Ba2Ti6O13(100) slab in C2/m, top layer half a plane of O, then Ba, from the bulk band edges by r2SCAN+U -> surface electron affinity 2.15 eV
ordered HgCuS1.5Te0.5 in Cm by PET-OMAD-S (machine-learned potential) -> volume 22.5 Å³ per atom
La4FeOS6 in Cm, calculated at 300 K by r2SCAN -> lattice thermal conductivity (a) 0.72 W/(m K), lattice thermal conductivity (b) 0.68 W/(m K), lattice thermal conductivity (c) 0.91 W/(m K)
La4SiO2(10-14) slab in R-3m by r2SCAN+rVV10 -> surface energy 0.72 J/m²
ordered CuGaSe0.5Te1.5 in C2, biaxial ε∥ = -3.6%, (001) plane by PET-OMat-S (machine-learned potential) (remark: without LO-TO splitting) -> top optical phonon 225 cm⁻¹
antiferroelectric NaCN in Pmmn by PET-OMAD-S (machine-learned potential) -> volume 15.8 Å³ per atom
TiN(001) bonded to B-terminated AlB2(0001) (aluminium diboride structure) by r2SCAN+rVV10 (remark: this method failed its lab check) -> work of separation 2.41 J/m², work of adhesion (at most twice the metal's surface energy) 2.41 J/m²
CrMn3Co4 in I4/mmm by r2SCAN -> elastic constant (C11) 325 GPa, elastic constant (C12) 42.4 GPa, elastic constant (C13) 117 GPa, elastic constant (C33) 239 GPa, elastic constant (C44) 146 GPa, elastic constant (C66) 66.1 GPa
Y4HgS2 in Cmcm by PBEsol -> shear modulus 36 GPa, Young's modulus 93 GPa
NH4AgWS4 in I-4 by r2SCAN+rVV10 -> gap slope with pressure -10.1 meV/GPa, calculated gap slope with log volume 0.20 eV, calculated least direct gap slope with log volume 0.25 eV, hydrostatic bulk modulus 20.0 GPa
CaGeVO5 in C2/c by r2SCAN+U -> energy of formation -2.59 eV per atom
V3Nb gate electrode on amorphous ZrO2 by r2SCAN with HSE06 band edges (remark: a learned potential made the glass; doubtful) -> hole barrier 4.12 eV
Rh2AgZn3 in P4/mmm by AM05 -> calculated band gap 0.00 eV
CaB4S7 in Pmn21, Li on Ca's site, in the growth that favours it most by r2SCAN with HSE06 band edges (remark: further charges may be stable) -> formation energy with Fermi level at valence band top (charge 0) 1.26 eV, formation energy with Fermi level at valence band top (charge -1) 1.85 eV
NaSmCoWO6 in P21 by r2SCAN+U -> bulk over shear modulus 2.24, longitudinal sound speed 5.62 km/s, transverse sound speed 2.97 km/s, mean sound speed 3.32 km/s, Debye temperature 435 K, minimum lattice thermal conductivity 1.2 W/(m K)
Y2SnTe4 in C2/m by r2SCAN + spin-orbit coupling (remark: The undoped crystal's own electrons and holes change the coefficient by 10 μV/K or more up to 10¹⁸ per cm³ at 600 K and up to 10¹⁹ at 900 K, and the second set's often at heavier doping and lower temperature too. Those values, of which some even have their sign reversed, hang on the gap, and on giving electrons and holes the same relaxation time. r2SCAN usually makes a gap too narrow. HSE06 gives these bands a gap of 0.77 eV) -> undoped conductivity over relaxation time (300 K) 4.6e-05 ×10¹⁸ per Ω m s, undoped conductivity over relaxation time (600 K) 0.030 ×10¹⁸ per Ω m s, undoped conductivity over relaxation time (900 K) 0.33 ×10¹⁸ per Ω m s
CuGaGeTe4 in I-4 by r2SCAN and r2SCAN+rVV10 -> largest Pockels coefficient 9.85 pm/V, largest n3r 461 pm/V, largest n3r over the permittivity along the field 30.9 pm/V
NbGa3 in I4/mmm by HSE06 -> density of states within about 0.4 eV of the Fermi level 0.115 states/eV per atom, highest zone-centre vibration of the computed cell 274.7 cm⁻¹
Ca2ZnBi2 in Cmc21 by r2SCAN+rVV10 -> energy of formation -0.79 eV per atom
Pt5Au in P4/mmm, at 10 GPa by TM -> density of states within about 0.2 eV of the Fermi level 1.400 states/eV per atom
RbNiO6I in P312, at 6 GPa by PET-OMat-S (machine-learned potential) -> volume 14.3 Å³ per atom
Y3Pt2Ge4 in C2/m by r2SCAN -> interband ε2 (3 eV) 10, interband ε2 (5 eV) 9.8
alpha-vanadium(V) oxide by HSE06 -> volume 13.8 Å³ per atom [lab value: volume 12.65 Å³/atom (diffraction)]
1T-zirconium disulfide, Ni substituting for Zr by HSE06 (remark: further charges may be stable) -> transition level above valence band (0/-1) 0.50 eV, transition level below conduction band (0/-1) 1.17 eV, transition level above valence band (-1/-2) 0.81 eV, transition level below conduction band (-1/-2) 0.86 eV